Simulation summary

r²SCAN predicts that CaP$_2$N$_4$ (Cc) has an average second-order on-site IFC of Ca atoms of 110 N/m, an average second-order on-site IFC of P atoms of 760 N/m and an average second-order on-site IFC of N atoms of 421 N/m.
r²SCAN gives PdPtAgIn (Pmmm) a K$_0$ of 155 GPa.
r²SCAN shifted to the HSE06 gap gives TeO$_3$ (P6$_3$22) a RI at 589 nm (polarization ⊥ c) of 2.32 and a refractive index along the c axis at 589 nm of 2.37.
r²SCAN predicts that CeCu2NpO2Se2 (No. 99) has a cohesive energy E$_c$ of 5.43 eV/atom and a mass per unit volume of 8.26 g/cm3.
AM05 predicts that RbKHgTe (F$\bar{4}$3m) has a lowest zone-centre optic mode frequency (negative when imaginary) of 33.85 cm^-1.
r²SCAN+rVV10 gives RbI(100) on BiOI(001) a work of separation of 0.17 J m-2, a shortest interatomic distance across the interface of 3.83 Å and an interfacial dipole shift of 0.04 eV.
HSE06+BSE predicts that MgSnP$_2$O$_8$ (C2/m) (biaxial ε$_∥$ = -1.5%, (100) plane) has a lowest direct exciton binding energy of 0.673 eV and a refractive index at 589 nm including excitonic effects of 1.770.
HSE06 with r²SCAN's spin-orbit shift predicts that MgI2 on PtSeS has a calculated band gap E$_g$ of PtSeS of 2.11 eV and a calculated band gap E$_g$ of MgI$_2$ of 4.25 eV.
r²SCAN+U predicts that K$_2$Ni$_3$F$_8$ (R$\bar{3}$m) has a calculated smallest direct gap of 4.79 eV.
r²SCAN with HSE06 band edges predicts that Mg on Ge's site in Mg2Ge3O8 (C2/m) (site 2a at 0 0 0) (remark: further charges may be stable) has a spectral width of the emission at T = 300 K (e⁻ capture, initial q = -1) of 0.74 eV.
G0W0 with spin-orbit coupling gives cubic perovskite LaGaO$_3$ a calculated electronic band gap of 5.0 eV. As measured, LaGaO3 (Pnma) has a band gap of 4.4 eV.
r²SCAN+U predicts that Ca$_2$VO$_4$ (Pbam) has a C$_{11}$ of 263 GPa, a C$_{12}$ of 109 GPa, a C$_{13}$ of 66.0 GPa, a C$_{22}$ of 218 GPa, a C$_{23}$ of 100 GPa and a C$_{33}$ of 265 GPa.
r²SCAN+rVV10 with HSE06 band edges gives antisite Se on the As sublattice in As$_2$SeS$_2$ (P2$_1$/c) (atomic position 4e: 0.05, 0.13, 0.28) a number of unpaired electrons in the +1 charge state of 0.00, a number of unpaired electrons in the 0 charge state of 1 and a number of unpaired electrons in the -1 charge state of 0.00.
r²SCAN+rVV10 predicts that Rb$_5$CuO$_2$Te (P4/mmm) has a ΔE$_f$ of -1.2 eV/atom.
r²SCAN+rVV10 gives Bi$_2$CuUS$_6$ (R3) a copper electric field gradient (V$_{zz}$) of 7.65 ×10²¹ V/m², a Cu quadrupolar asymmetry parameter η$_Q$ of 0.00, a size of the Cu NMR quadrupolar coupling C$_Q$ of 40.7 MHz and a highest ν$_{NQR}$(Cu) of 20.4 MHz.
r²SCAN+rVV10 gives Hf$_5$Te$_4$(110) on La$_2$O$_2$S(0001) a shortest interatomic distance across the interface of 2.02 Å and an interfacial dipole shift of 1.42 eV.
SG4 gives Ta5TiIn2 (I4/mmm) a DOS within ~0.4 eV of E$_F$ of 0.750 states/eV per atom and a Ti$_3$In–Ta$_3$In mixing energy (P4/mmm endmembers as reference) of 53.37 meV/atom.
r²SCAN+rVV10 gives InGeAsO$_6$ (P$\bar{3}$1c) a K$_0$ of 203 GPa.
r²SCAN gives Ti$_2$NiAu (P4mm) a DOS within ~0.2 eV of E$_F$ of 0.698 states/eV per atom, a mean Fermi velocity ⟨v$_F$⟩ of 3.058 10⁵ m/s, a Drude ħω_p (rms average over x, y and z) of 3.762 eV, an intraband plasma energy for polarisation parallel to the basal plane of 4.086 eV, a c-axis unscreened plasma energy of 3.012 eV and a directionally averaged resistivity–mean free path product of 12.89 10⁻¹⁶ Ω m².
HSE06 gives K$_2$HgSeTe(010) (P2$_1$/m) (9.1 Å slab) a nearest-neighbor distance averaged over all atoms of 2.801 Å, a film thickness (nucleus to nucleus) of 7.418 Å and a closest atom–atom distance of 2.404 Å.
TM predicts that Ruddlesden-Popper Ba$_2$SnO$_4$ has a cell volume per atom of 16 A^3/atom. In experiments on it, the volume is 16.17 Å³/atom (diffraction).
r²SCAN+rVV10 predicts that SrIrSb$_2$ (Immm) has a partial DOS of Sr 4d states at E$_F$ per eV and Sr atom of 0.22, a partial DOS of Ir 5d states at E$_F$ per eV and Ir atom of 0.40, a partial DOS of Sb 5s states at E$_F$ per eV and Sb atom of 0.029 and a partial DOS of Sb 5p states at E$_F$ per eV and Sb atom of 0.30.
r²SCAN predicts that Rb$_2$CaTa$_2$O$_7$ (I4/mmm) has an energy separation ΔE to the next valence band of 0.00 eV.
r²SCAN+rVV10 predicts that La2Rh3Si5 (Ibam) has a cell volume per atom of 17 A^3/atom.